Computed values

Formula; Space group; Case; Functional; Remark; Calculated Eg (direct) [eV]; experimental value
Ti4PdPtNi2Si4; Pm; on the lattice of Hf4PdPtNi2Si4; r2SCAN meta-GGA; -; 0.764; -
KIF2; P63/mmc, No. 194; -; vdW-DF3-opt1; -; 1.413; -
GaSiS; R-3m; on the lattice of GaGeS; HSE06 hybrid DFT; -; 1.434; -
Mg4PbTe3Se2; C2/m, No. 12; -; PBEsol+D3(BJ); -; 1.114; -
SrO3; Aea2, No. 41; -; DFT (PBEsol); -; 2.256; -
Cd4MgSe5; I-4, No. 82; (100) face, 14.4 Å thick film; r2SCAN meta-GGA; -; 1.077; -
Ba4AsCl5; Immm, No. 71; cell parameters taken from Ba4AsBr5; DFT (PBEsol); -; 1.640; -
stannite-type copper zinc germanium selenide; -; -; HSE06 hybrid DFT; -; 0.803; Cu2ZnGeSe4 (I-4): band gap 1.38 eV (powder, diffuse reflectance)
CaGeF6; R-3, No. 148; cell parameters taken from SrGeF6; HSE06 hybrid DFT; doubtful; 8.360; -
Be4ZnSSe4; I-4m2, No. 119; -; r2SCAN+SOC; -; 2.838; -
Ag2SiSe3; P21/c, No. 14; -2.4% [010] uniaxial strain; r2SCAN50; -; 4.493; -
Ni4ZrTi2Sb4; I-42m, No. 121; under +3% shear between [100] and [001]; DD-r2SCANH+SOC; -; 1.291; -